HSE predicts that LaRuSn [P4/nmm] (remark: without LO-TO splitting) has a maximum zone-center phonon frequency (no LO-TO splitting) of 209 cm⁻¹.
GW (G0W0@r²SCAN) gives In2AlAs3 [I-4m2] a computed energy band gap of 1.22 eV.
HSE06 + SOC predicts that AgCuHgSiSe4 [I-4] has a Seebeck tensor component S_aa at 600 K without doping of -502 μV K⁻¹, a Seebeck tensor component S_aa at 900 K without doping of -330 μV K⁻¹, an intrinsic Seebeck coefficient along the c axis at 600 K of -454 μV K⁻¹ and an intrinsic Seebeck coefficient along the c axis at 900 K of -292 μV K⁻¹.
r²SCAN+U gives LiMnF4 [P21/c] a computed E_g^dir of 2.11 eV.
r²SCAN+rVV10 gives PdSiS3 [C2/m] (-1.5% uniaxial strain along [010]) a volume per atom of 20.6 A^3/atom.
r²SCAN gives Pa3Ni4Si4 [Immm] a mean Bader atomic volume of protactinium of 20.3 Å^3, a mean Bader atomic volume of nickel of 14.3 Å^3 and a mean Bader atomic volume of silicon of 15.4 Å^3.
SevenNet-l3i5 (machine-learned potential) gives FePt3 [I4/mmm] a volume per atom of 14.7 A^3/atom. When FePt3 (Pm-3m) is measured, the volume is 14.42 Å³/atom (diffraction).
MACE-MPA-0 (machine-learned potential) predicts that GeTe3 [P4/mmm] has a bulk modulus B_0 of 45 GPa.
rVV10 gives β-KrF2 (at 8 GPa) a harmonic average of the effective mass of holes over crystal directions of 1.459 m₀.
r²SCAN gives Cs3MnO3 [P-1] a paramagnetic Curie–Weiss temperature of -170 K.
r²SCAN gives Ba3Sr2 [R-3m] a mean Bader charge on barium atoms of 0.23 e and a mean Bader charge on strontium atoms of -0.33 e.
r²SCAN gives Ba3PdSn2O9 [P-3m1] a Pd–O nearest-neighbor distance of 2.03 Å, a Sn–O nearest-neighbor distance of 2.05 Å and a Ba–O nearest-neighbor distance of 2.86 Å.